GeMgO3 [P21/m, #11], (001) biaxial strain, ε = +3.6% by HISS → calculated smallest direct gap 6.033 eV; vs experiment: unstrained GeMgO3 (Pbca): optical gap = 5.68 eV (polycrystal, 295 K, diffuse reflectance)